Computed values

| Formula | Symmetry | Case | Theory | Result | measured |
|---|---|---|---|---|---|
| AuCrS₂ | R3̄m | - | DFT-r2SCAN | mean atomic volume 19.3 Å^3/atom | AuCrS2 (R3m): volume = 18.78 Å³/atom (diffraction) |
| CaTiF6 | Fm-3m | F 1s core level | DFT-HSE06 | E_B measured from E_VBM 679.17 eV | - |
| Ti₄CN₃ | I4/mmm | - | DFT-r2SCAN | mean atomic volume 9.6 Å^3/atom | - |
| RhBi | Pnma | - | DFT-r2SCAN | DOS at E_F with SOC 0.47 per eV per atom | - |